## Ta₃Ti₂W₃ in Immm, orthorhombic
HSE results
atomic volume: 16.9 Å³ per atom

## TbBiBr6 in C2
r2SCAN+rVV10 results
ΔH_f: -1.47 eV/atom

## Ca₂RhPt₃Si₄ in P4̄m2, tetragonal
r²SCAN results
Im ε_inter at ħω = 0.5 eV: 51
Im ε_inter at ħω = 0.75 eV: 53
Im ε_inter at ħω = 1 eV: 44
Im ε_inter at ħω = 1.25 eV: 36
Im ε_inter at ħω = 1.5 eV: 26
Im ε_inter at ħω = 2 eV: 16

## La₃BeAlS₇ in P6₃, hexagonal
r²SCAN results
mean La Bader volume: 21.1 Å³
mean Be Bader volume: 2.0 Å³
mean Al Bader volume: 4.6 Å³
mean S Bader volume: 28.5 Å³

## Cu3AsS4 in I-42m, Mn on Cu's site, site 4d at 0 0.5 0.25, in the growth that favours it most
r2SCAN with HSE06 band edges results
remark: further charges may be stable
defect formation energy E^f for a mid-gap Fermi level: 2.04 eV

## Y6RhSe3S2 in C2/m
r²SCAN results
Y 4d contribution to N(E_F) in states per eV per Y atom: 0.61
Rh 4d contribution to N(E_F) in states per eV per Rh atom: 0.17
Se 4p contribution to N(E_F) in states per eV per Se atom: 0.075
S 3p contribution to N(E_F) in states per eV per S atom: 0.049

## Sr₂BiV₃O₁₁(100) slab in P1̄, triclinic, terminated by half a plane of O, with O, half a plane of O and V beneath
r²SCAN results
surface energy: 0.48 J/m^2

## Y₅Rh₄Pd in P4/mmm, tetragonal
r²SCAN results
ρλ figure of merit along the worst transport axis: 19.0 ×10⁻¹⁶ Ω m²

## NaBa2La4Ni2Zn16Si2 in I4/mmm
r2SCAN+rVV10 results
surface energy weighted by Wulff facet area fractions: 0.61 J/m^2
dominant facet family's share of the equilibrium crystal shape (ECS) area: 62 %
flatness of the Wulff construction: 3.35
elongation of the equilibrium crystal habit: 1
Wadell sphericity of the Wulff polyhedron: 0.73
ΔE_f (5 nm particle): -0.251 eV/atom

## M-type lutetium tantalate, p-type conduction
r2SCAN with spin–orbit coupling results
peak τ-scaled power factor σS²/τ at room temperature: 8.9 ×10¹⁰ W/(m K² s)
peak τ-scaled power factor σS²/τ at 600 K: 20 ×10¹⁰ W/(m K² s)
peak τ-scaled power factor σS²/τ at 900 K: 23 ×10¹⁰ W/(m K² s)

## CaNiGe in P2₁/c, monoclinic
r²SCAN results
L*: 77
a*: 3
yellowness (b*): 3
C*: 4

## Y₂IrIn in P4/mmm, tetragonal
r²SCAN results
bandgap calculated with spin–orbit coupling (SOC): 0.00 eV

## bromellite (beryllium oxide)
r²SCAN results
atomic volume: 6.8 Å³ per atom
experiment: volume 6.90 Å³/atom (diffraction)

## palladium(111)/SrO-ended strontium titanate (001) (cubic perovskite type)
r2SCAN+rVV10 with HSE06 band edges results
Φ_Bn: 1.74 eV

## BaAg₄Cu₃F₁₂ in Im3̄, cubic
HSE results
maximum magnitude of the atomic-sphere moment μ(Cu): 0.80 Bohr magnetons

## Sr₄P₂ClBr in P2/m, monoclinic
PET-OMAD-S+D3(BJ) (machine-learned potential) results
remark: without LO-TO splitting
highest Γ-point phonon frequency: 271 cm-1